Table 8. Electron affinity of some elements
Element	EA (kJ/mol)
neodymium	9.4
osmium	104
praseodymium	11
arsenic	78
radon	unbound
antimony	101
thorium	59
zirconium	42
strontium	5.0
oxygen	141